DFT results

Ga4NP2As in Cm, +1.5% uniaxial strain along [001] by HSE06 => calculated smallest direct gap 0.348 eV
WSi3 in Fddd, no. 70 by r2SCAN => E_form -0.15 eV per atom
Ba3Si4 in P4_2/mnm, no. 136 by HSE06 + SOC => intrinsic a-axis conductivity per unit relaxation time (σa/τ) at T = 300 K 0.0055 ×10¹⁸ per Ω m s, intrinsic a-axis conductivity per unit relaxation time (σa/τ) at T = 600 K 0.33 ×10¹⁸ per Ω m s, intrinsic a-axis conductivity per unit relaxation time (σa/τ) at T = 900 K 1.7 ×10¹⁸ per Ω m s, σc/τ (undoped, 600 K) 0.18 ×10¹⁸ per Ω m s, σc/τ (undoped, 900 K) 0.98 ×10¹⁸ per Ω m s
Hf2Si2N2O5 glass, Sn substituting for Si (Sn_Si), mean over sites by HSE06 (remark: this method missed its lab check in oxides; a learned potential made the glass) => vertical trap level above the valence band edge for q = -1 → 0 1.34 eV, unrelaxed charge transition level, energy below E_CBM, -1 → 0 in the -1 geometry 3.05 eV, vertical trap level above the valence band edge for q = -2 → -1 0.96 eV, unrelaxed charge transition level, energy below E_CBM, -2 → -1 in the -2 geometry 3.38 eV
otavite (CdCO3) by rVV10, Reuss's bound, as under hydrostatic pressure => compression modulus 92 GPa; vs lab value: bulk modulus = 98 GPa (powder, 295 K, X-ray P-V data to 7.3 GPa)
InTiS2 in R-3m by r2SCAN => 450 nm reflectance 45 %, 550 nm reflectance 54 %, 633 nm reflectance 55 %, 650 nm reflectance 55 %
La2Rh4InSn3 in P-4m2 by r2SCAN => per-atom electron population of the occupied Sn(5p) states 2.6, centre of gravity of the occupied Sn 5p states with respect to the Fermi energy -3.04 eV
Gd2Si2O7 in P2_1/c, no. 14, at 300 K by r2SCAN => percentage ratio of third-order to harmonic forces under classical thermal sampling 14, percentage contribution of four-phonon processes to the scattering of heat-carrying phonons 10, percentage of lattice thermal conductivity from wave-like tunnelling 7
Y5Si2Sb in I4/mcm, no. 140 by r2SCAN => DOS at EF with SOC 0.71 per eV per atom
CoBr2 in P-3m1, no. 164 by r2SCAN+U+rVV10 => minimum Co–Br interatomic distance 2.60 Å
YbCmV2O8 in I-4m2, no. 119 by r2SCAN => V/N 13.6 Å3/atom
La2Pt2O7 in Fd-3m, no. 227 by r2SCAN => minimum Pt–O interatomic distance 2.05 Å, minimum La–O interatomic distance 2.28 Å
SrPtP in Pmc2_1, no. 26 by r2SCAN => mean net atomic charge of Sr from Bader analysis 1.43 e, mean net atomic charge of Pt from Bader analysis -0.78 e, mean net atomic charge of P from Bader analysis -0.65 e
Y2NiZnC in P4/mmm, no. 123 by r2SCAN => per-atom electron population of the occupied C(2p) states 3.5, centre of gravity of the occupied C 2p states with respect to the Fermi energy -3.55 eV
Sm2Ta2O7Cl2 in C2/m, no. 12 by r2SCAN => V/N 14.4 Å3/atom
La4AgSe2S in P2/m, no. 10 by r2SCAN+rVV10 => E_form -1.75 eV per atom